Calculated properties

crystal; symmetry; case; functional; result; expt.
Ta2Ru; I4/mmm; -; r2SCAN+SOC; "DOS near EF (about ±0.2 eV) 0.889 states/eV per atom; mean Fermi speed 3.757 10⁵ m/s"; -
cubic ZrPt3; -; biaxial ε∥ = -1.5%, (001) plane; EAM (force field); lowest optical phonon frequency at Γ (imaginary shown as negative) 63.21 cm⁻¹; -
C15H22N2; P21, no. 4; -; r2SCAN+rVV10; "n(C 2p) per atom summed over filled states 2.9; DOS-weighted average of E − E_VBM over occupied C 2p states -5.09 eV; n(H 1s) per atom summed over filled states 0.6; DOS-weighted average of E − E_VBM over occupied H 1s states -5.13 eV; n(N 2p) per atom summed over filled states 3.6; DOS-weighted average of E − E_VBM over occupied N 2p states -3.96 eV"; -
Ag2Hf(PO4)2; P-3, no. 147; -; r2SCAN shifted to the HSE06 gap; "long-wavelength refractive index 1.73; high-frequency dielectric constant 2.99; real part of the complex refractive index at 589 nm 1.75; long-wavelength birefringence 0.009; optical birefringence at 589 nm 0.010; Abbe no. 51"; -
BiTeO4; Cc, no. 9; -; r2SCAN+rVV10; "D_calc 8.05 g cm⁻³; ΔE vs. competing phases -13 meV per atom; E_coh per atom 4.04 eV per atom"; -
V2Fe3Ge2; R3m, no. 160; at T = 600 K; r2SCAN; "κL ∥ a (within one 100 nm grain) 7.0 W/(m K); κL ∥ b (within one 100 nm grain) 7.0 W/(m K); phonon thermal conductivity in the c direction inside one 100 nm grain 6.2 W/(m K)"; -
Pd13Sb2; P-1, no. 2; -; r2SCAN; "mean Pd Bader volume 15.5 Å3; mean Sb Bader volume 16.3 Å3"; -
CoTa2Se5; Cmcm; -; r2SCAN+rVV10; "mean Co Bader volume 12.2 Å3; mean Ta Bader volume 13.1 Å3; mean Se Bader volume 27.6 Å3"; -
PbSiGe6; I-4, no. 82; biaxial ε∥ = -2.25%, (110) plane; r2SCAN; "DOS near EF (about ±0.2 eV) 0.013 states/eV per atom; strain energy 12.46 meV per atom; average in-plane stress (σxx + σyy)/2 (tensile > 0) -3.559 GPa"; -
Er5Si3C; P63/mcm; -; r2SCAN; "n(Er 5d) per atom summed over filled states 2.0; n(Si 3p) per atom summed over filled states 3.1; mean energy of the filled silicon 3p states measured from the Fermi level -1.89 eV; n(C 2p) per atom summed over filled states 3.2; mean energy of the filled carbon 2p states measured from the Fermi level -1.78 eV"; -
Zr6N7; R-3, no. 148; -; r2SCAN; "spectral bandwidth of optical hyperbolicity 0.00 eV; CIELAB chroma C*ab 38; lightness index L* 51; color coordinate a* 36; yellowness (b*) -12; lowest plasma energy ħω_p over all polarisations 4.51 eV"; -
parascandolaite (KMgF3); -; -; revPBE; "isotropic shear modulus 38.2 GPa; Young's modulus (isotropic average) 93.9 GPa; polycrystalline Poisson's ratio ν 0.229; elastic stiffness coefficient c11 103 GPa; elastic stiffness coefficient c12 35.1 GPa; elastic stiffness coefficient c13 35.1 GPa"; shear modulus 47 GPa (cubic perovskite), Poisson's ratio 0.233 (perovskite, single crystal, 293 K, Hill average of single-crystal constants, ultrasonic pulse), C11 138.5 GPa (298 K, ultrasonic pulse superposition), C12 44.1 GPa (298 K, ultrasonic pulse superposition)
CsMgAgTe2; I-4m2, no. 119; -; PBEsol; "hole effective mass mh* harmonically averaged over directions 0.418 mₑ; Hill shear modulus 12.57 GPa; Young's modulus (Voigt–Reuss–Hill average) 31.98 GPa; elastic stiffness coefficient c11 51.99 GPa; elastic stiffness coefficient c12 10.16 GPa"; -
TiP2S6; Fdd2, no. 43; (110) surface, P termination above a half-occupied layer of S, 3 S and P; r2SCAN; surface energy σ 0.16 J m-2; -
ZrNi2Al5; I4/mmm, no. 139; -; r2SCAN+rVV10; r2SCAN+rVV10 work of adhesion Wad with Al(111) 2.65 J m-2; -
BaCaMg2Ge2; P-3m1, no. 164; -; r2SCAN; bulk modulus K 42 GPa; -